| Element | First electron affinity (eV) |
|---|---|
| B | 0.28 |
| Pd | 0.56 |
| Hf | 0.18 |
| Ga | 0.30 |